DFT results

Task: estimate the DFT (r2SCAN) result for La6MgGa2 (Immm).
Answer: dNN(Ga–Ga) 2.60 Å, shortest La–Ga bond length 3.09 Å and shortest La–Mg bond length 3.38 Å

Task: estimate the DFT (r2SCAN) result for a 2D form of Hf2S2TeSe.
Answer: me* 0.55 mₑ

Task: estimate the r2SCAN+rVV10 result for CsBeSbSe3 (P2_1/c).
Answer: magnetic moment per atom 0.00 μB per atom

Q: What does DFT (LDA) give for a 2D form of PtPd3Se8 (C2/m) (thickness 1 layer)?
A: The surface electron affinity (EA) is 5.13 eV.

Q: What does r2SCAN+SOC give for holes in BiPtSbO6 (P-31c)?
A: The Seebeck coefficient at 900 K and a carrier concentration of 1e+18 cm⁻³ is 768 μV K⁻¹, the Seebeck coefficient at 900 K and a carrier concentration of 1e+19 cm⁻³ is 572 μV K⁻¹, the Seebeck coefficient at 900 K and a carrier concentration of 1e+20 cm⁻³ is 373 μV K⁻¹ and the Seebeck coefficient at 900 K and a carrier concentration of 1e+21 cm⁻³ is 175 μV K⁻¹.

Q: What does DFT (r2SCAN) give for ScNbP (Pnma)?
A: The D_calc is 5.47 g/cm^3, the E_compound − E_competing phases is -33 meV per atom, the crystal binding energy relative to isolated atoms is 5.78 eV per atom and the total DOS at the Fermi energy is 0.42 per eV per atom.

Q: What does r2SCAN, for the best-conducting or the mean polarisation give for Sr7LaTa6V2O24 (R3) (remark: above a zero of ε1 at 1.00 eV that is too damped to count)?
A: The lowest plasmon resonance energy (max-conductivity or avg. polarization) is 14.02 eV.

Task: estimate the DFT (r2SCAN) result for SrCaLaSbO6 (Pc).
Answer: Sr-projected mean phonon frequency 135 1/cm, Ca-projected mean phonon frequency 262 1/cm, La-projected mean phonon frequency 127 1/cm, Sb-projected mean phonon frequency 244 1/cm and O-projected mean phonon frequency 398 1/cm

Task: estimate the HSE12s result for ordered CaSe0.25Te0.75 (Cmmm) (under uniaxial strain of -3% in the [010] direction).
Answer: theoretical minimum direct band gap 2.259 eV

Q: What does DFT (r2SCAN) give for TbNbO4 (C2/c)?
A: The rms displacement of Tb along the a axis at 298 K is 0.066 Å, the RMS atomic displacement (Tb, b axis, 298 K) is 0.064 Å, the root-mean-square displacement of terbium along the c axis at 298 K is 0.067 Å, the rms displacement of Nb along the a axis at 298 K is 0.063 Å, the RMS atomic displacement (Nb, b axis, 298 K) is 0.069 Å and the root-mean-square displacement of niobium along the c axis at 298 K is 0.059 Å.

Q: What does B3LYP give for Ti2GeC MAX phase?
A: The isotropic modulus of rigidity is 100 GPa, the tensile modulus (isotropic) is 247 GPa, the Poisson's ratio (polycrystalline average) is 0.233, the second-order elastic constant C11 is 278 GPa, the second-order elastic constant C12 is 89.9 GPa and the second-order elastic constant C13 is 91.6 GPa.

Task: estimate the DD-RSH-CAM result for a lithium-on-zinc substitution (Li_Zn) in Zn2Sn2AsP3 (C2).
Answer: (0/−) level relative to the valence band maximum 0.02 eV and (0/−) level's depth below the conduction band minimum 1.44 eV

Task: estimate the r2SCAN+rVV10 shifted to the HSE06 gap result for C16H12N3O4Re (P-1).
Answer: refractive index for 589 nm light polarised at an angle of 52° to the b-axis 1.87, RI at 589 nm (27° from the c axis) 1.94 and principal refractive index at 589 nm (29° from a) 1.98

Task: estimate the DFT (r2SCAN) result for BaAlSi5O2N7 (P1).
Answer: maximum polar LO phonon wavenumber 1186 1/cm

Q: What does DFT (r2SCAN) give for InAl4AsSb4 (I-4) (at 1 GPa)?
A: The volume per atom is 28.5 Å³ per atom.

Task: estimate the DFT (r2SCAN) result for quaternary Heusler MnFeCoGa ((1,1) superlattice).
Answer: magnetic moment per atom 1.65 μB per atom
Experiment gives MnFeCoGa (F-43m) a saturation moment per atom of 0.8 μB (5 K, SQUID magnetometry).